Compound, Space group, System, Theory, Remark, Result, expt.
Ni52Ir39Ta9 metallic glass, -, -, r2SCAN, a learned potential made the glass; some cells are partly ordered, DOS at EF 1.2 per eV per atom; band-structure Sommerfeld coefficient γ_band 3.5 ×10⁻⁴ k_B/K per atom, -
NbVW, Cmme, -, r2SCAN, -, E above hull 62 meV per atom; cohesive energy per atom 6.38 eV per atom; density of states at the Fermi energy 0.93 per eV per atom; unrenormalized Sommerfeld coefficient γ0 6.54 mJ/(mol K²); calculated density 11.57 g/cm3; spin-orbit-corrected formation energy per atom -0.012 eV per atom, -
Co3Cu5, Fmmm, -, PBEsol+DMFT, -, Sommerfeld coefficient γ 130.08 mJ/(mol K²), -
CaCu2GaGe, Imm2, -, r2SCAN, -, E above hull 53 meV per atom; cohesive energy per atom 3.66 eV per atom; density of states at the Fermi energy 0.35 per eV per atom; unrenormalized Sommerfeld coefficient γ0 4.15 mJ/(mol K²); calculated density 5.92 g/cm3, -
W2VSnS8, Imm2, "-2.25% biaxial strain in the (010) plane, other dimensions held", PBEsol+DMFT, -, Sommerfeld coefficient γ 37.50 mJ/(mol K²), -
skutterudite iridium triantimonide (IrSb3), -, -, r2SCAN, -, vibrational entropy at 50 K 14.4 J/(mol K); vibrational entropy at 100 K 49.6 J/(mol K); vibrational entropy at 200 K 105.6 J/(mol K); vibrational entropy at 298 K 142.8 J/(mol K); vibrational entropy at 600 K 210.8 J/(mol K); vibrational entropy at 1000 K 261.6 J/(mol K), -
Y2CoAuC, P4/mmm, -, r2SCAN, -, E above hull 0.0 meV per atom; cohesive energy per atom 5.41 eV per atom; density of states at the Fermi energy 0.41 per eV per atom; unrenormalized Sommerfeld coefficient γ0 4.80 mJ/(mol K²); calculated density 8.14 g/cm3; spin-orbit-corrected formation energy per atom -0.615 eV per atom, -
Sr2MnRh4Sb3, P-4m2, -, r2SCAN, -, E above hull 3 meV per atom; cohesive energy per atom 4.37 eV per atom; density of states at the Fermi energy 0.53 per eV per atom; unrenormalized Sommerfeld coefficient γ0 12.6 mJ/(mol K²); calculated density 7.88 g/cm3; spin-orbit-corrected formation energy per atom -0.746 eV per atom, -
niobium monophosphide (NbP), P21/m, -, PBEsol+DMFT, -, Sommerfeld coefficient γ 2.620 mJ/(mol K²), "NbP (I41md): Sommerfeld coefficient 0.15 mJ/(mol K²) (below 10 K, from the heat capacity, on a single crystal)"
PtGa with Co on 1 of 12 Pt sites and Al on 5 of 12 Ga sites, -, -, r2SCAN, -, relative volume of formation -10.8 %; formation energy relative to the pure elements -0.812 eV/atom; energy above the convex hull of competing phases 0.011 eV/atom, -
NaSi2N3, Cmc21, -, r2SCAN, -, vibrational entropy at 50 K 1.2 J/(mol K); vibrational entropy at 100 K 10.2 J/(mol K); vibrational entropy at 200 K 40.8 J/(mol K); vibrational entropy at 298 K 71.4 J/(mol K); vibrational entropy at 600 K 148.8 J/(mol K); vibrational entropy at 1000 K 217.8 J/(mol K), -
CuSnOS, P4/nmm, -, r²SCAN+rVV10, -, E above hull 359 meV per atom; cohesive energy per atom 3.99 eV per atom; density of states at the Fermi energy 0.35 per eV per atom; unrenormalized Sommerfeld coefficient γ0 3.28 mJ/(mol K²); calculated density 4.85 g/cm3; spin-orbit-corrected formation energy per atom -0.601 eV per atom, -
Pd14AgSb, P4/mmm, -, r2SCAN, -, E above hull 4 meV per atom; cohesive energy per atom 4.05 eV per atom; density of states at the Fermi energy 1.17 per eV per atom; unrenormalized Sommerfeld coefficient γ0 44.3 mJ/(mol K²); calculated density 11.65 g/cm3; spin-orbit-corrected formation energy per atom -0.125 eV per atom, -
Pd2TaAl, P4/mmm, -, r2SCAN, -, E above hull 64 meV per atom; cohesive energy per atom 5.52 eV per atom; density of states at the Fermi energy 0.55 per eV per atom; unrenormalized Sommerfeld coefficient γ0 5.20 mJ/(mol K²); calculated density 11.6 g/cm3; spin-orbit-corrected formation energy per atom -0.583 eV per atom, -
La6AuIn2, P-62m, -, r2SCAN, -, E above hull 31 meV per atom; cohesive energy per atom 4.04 eV per atom; density of states at the Fermi energy 1.01 per eV per atom; unrenormalized Sommerfeld coefficient γ0 21.51 mJ/(mol K²); calculated density 7.10 g/cm3; spin-orbit-corrected formation energy per atom -0.521 eV per atom, -
ordered Ba0.5Sr2.5Mg2, P4/mmm, -, r2SCAN, -, E above hull 40 meV per atom; cohesive energy per atom 1.82 eV per atom; density of states at the Fermi energy 0.82 per eV per atom; unrenormalized Sommerfeld coefficient γ0 9.65 mJ/(mol K²); calculated density 2.66 g/cm3, -